First-principles data

formula  symmetry  case  measured  method  remark  result
kesterite Cu2ZnGeS4  I-4  -  Cu2ZnGeS4 (orthorhombic, Pmn21): density = 4.37 g/cm³ (experimental density)  r2SCAN  -  ρ 4.40 g/cm3; decomposition energy ΔEd (compound minus competing phases) -6 meV per atom; cohesion energy 3.67 eV/atom
Cs2KAsO4  Imm2  -  -  r2SCAN  without LO-TO splitting  top zone-centre optical mode 809 cm-1
Hf3Ge2  P4/mbm, #127  -  -  r2SCAN  -  ΔEf -0.8 eV/atom
alpha-germanium  -  -  volume = 22.64 Å³/atom (298 K, diffraction)  LDA  -  average volume per atom 22 Å^3/atom
Ba4(O2)Br6  P63mc, #186  temperature: 300  -  Boltzmann equation in r²SCAN+rVV10  -  average lattice thermal conductivity at 300 K (r2SCAN+rVV10) 0.56 W/m-K; lowest principal lattice thermal conductivity at 300 K from the phonon Boltzmann equation with r2SCAN force constants 0.53 W/m-K; highest-to-lowest directional ratio of lattice thermal conductivity κl at 300 K obtained by solving the BTE with r2SCAN force constants 1.09; mean relative phonon linewidth at 300 K (BTE, r2SCAN) 4.6 %; coherence fraction κC/(κP + κC) at 300 K from r2SCAN BTE calculations 31 %
Na2RuNbO6  P21/c, #14  -  -  r2SCAN  -  Js 0.00 T
Sr2UN3Br  P63/mmc, #194  -  -  HSE06  -  computed band-gap energy 2.1 eV
rock-salt scandium(III) nitride  Fm-3m, #225  under 2 GPa pressure  ScN (Fm-3m) at ambient pressure: volume = 11.46 Å³/atom (diffraction)  r2SCAN  -  average volume per atom 11 Å^3/atom
Mo2SiO4  Fddd, #70  -  -  r²SCAN+U  -  computed smallest direct gap 2.97 eV
bismuth iron oxide (BiFeO3)  Pcca, #54  -  BiFeO3 (R3c): volume = 12.47 Å³/atom (295 K, diffraction)  r2SCAN  -  average volume per atom 14 Å^3/atom
BeAl2VO6  Pna21, #33  -  -  r²SCAN+U  -  shear modulus 141 GPa; modulus of elasticity in tension 352 GPa
Ra3SrBi2  Immm, #71  -  -  isotropic Eliashberg theory in PBEsol  -  Tc (isotropic Migdal–Eliashberg) 0.3 K
LiHfIrSn  F-43m  -  -  HSE06  -  computed band-gap energy 0.0 eV
KOH·4H2O  P1, #1  without spin polarization  -  r²SCAN+rVV10  -  ρ 1.74 g/cm3; cohesion energy 3.57 eV/atom
CuAl6  R-3, #148  -  -  PBEsol  -  basal-plane ρe-ph at 300 K 5.569 micro-ohm cm; phonon-induced electrical resistivity in the c direction at 300 K 5.631 micro-ohm cm; electron-phonon interaction constant lambda 0.472; mean free path le of conduction electrons at 300 K 13.04 nm
H2CdO2  P-3m1, #164  (0001) plane strained biaxially by -2.4%  -  LDA  -  electron effective mass 0.31 m_0